DFT results

| Crystal | Space group | Case | Method | Remark | Atomic volume [Å^3/atom] | expt. |
|---|---|---|---|---|---|---|
| CaAlGe3 | P-3m1 | - | r2SCAN | - | 22.7 | - |
| Ga2PtPd2Rh | Pmc2_1 | - | r2SCAN | - | 14.4 | - |
| MoBaO4 | C2/m | - | r2SCAN | - | 18.8 | MoBaO4 (I41/a): volume = 16.67 Å³/atom (298 K, diffraction) |
| In3Zn7Mg2Li3Se2S13 | P1 | - | r2SCAN | - | 21.7 | - |
| Rh6Ca2SrP6 | Immm | - | r2SCAN | - | 16.9 | - |
| anatase HfO2 | - | NSP calculation | r2SCAN | - | 14.0 | HfO2 (P21/c): volume = 11.53 Å³/atom (diffraction) |
| CaMg3H4N4 | P2 | - | SOGGA | - | 10.3 | - |
| V2Sc2O7 | P-1 | - | r2SCAN+U | - | 12.7 | - |
| UPt2P2 | P4/nmm | - | r2SCAN | - | 17.4 | - |
| Bi4CuAu4 | I-42m | - | HSE06 | - | 24.1 | - |
| Hf2V2C3N | R-3m | - | HISS | - | 10.3 | - |
| Ca2Ir2ZnAl | Ibam | - | r2SCAN | - | 20.0 | - |
| InAuCuY | F-43m | - | r2SCAN | - | 19.6 | - |
| chalcopyrite GaCuTe2 | I-42d | under uniaxial strain of -3% in the [110] direction | r2SCAN+SOC | - | 27.0 | - |
| PtPd2Nb | I4/mmm | - | r2SCAN | - | 15.4 | - |
| La4Pt2Au5 | P2/m | - | r2SCAN | - | 24.7 | - |
| VCa7N6 | Pbcn | - | r2SCAN | - | 15.9 | - |
| NbRuO5 | P4/nmm | - | r2SCAN+rVV10 | - | 13.6 | - |
| Ta3B2 | P4/mbm | - | r2SCAN+D3(BJ)+SOC | - | 12.4 | - |
| ZrAg3NaSe4 | P-43m | - | r2SCAN | - | 28.0 | - |
| murashkoite (FeP) | - | - | r2SCAN | - | 11.3 | volume = 11.80 Å³/atom (diffraction) |
| GaYIn | P-62m | - | PBEsol | - | 22.2 | - |
| 3R-TaS2 | R3m | under uniaxial strain of -1% in the [1-100] direction | rev-vdW-DF2 | - | 19.2 | unstrained TaS2 (Fmm2): volume = 35.06 Å³/atom (diffraction) |
| pseudobrookite-type TiAl2O5 | - | under uniaxial strain of +1.2% in the [010] direction | rigid-ion Morse (force field) | doubtful: it relaxed to a cell whose proportions differ from the given one's by over 8% | 10.3 | - |
| Na3KRb2Cs2S4 | Fmm2 | - | LDA | - | 28.2 | - |
| Mo5Ti | Cmmm | - | optB88-vdW | - | 15.9 | - |
| SnHg3Se2F6 | P-3m1 | - | r2SCAN+rVV10 | - | 19.8 | - |
| Au5W | P-62m | +1.2% isotropic strain within the (0001) plane | r2SCAN | - | 17.3 | - |
| AlOsTaGe | P4/nmm | - | r2SCAN | - | 15.0 | - |
| Sn5Te7 | C2/m | - | r2SCAN+rVV10 | - | 32.5 | - |
| CsLiNp2Te4 | Cmcm | - | r2SCAN+rVV10 | - | 35.7 | - |
| Fe6Co2Sr7BaO24 | Amm2 | - | r2SCAN+U | - | 11.5 | - |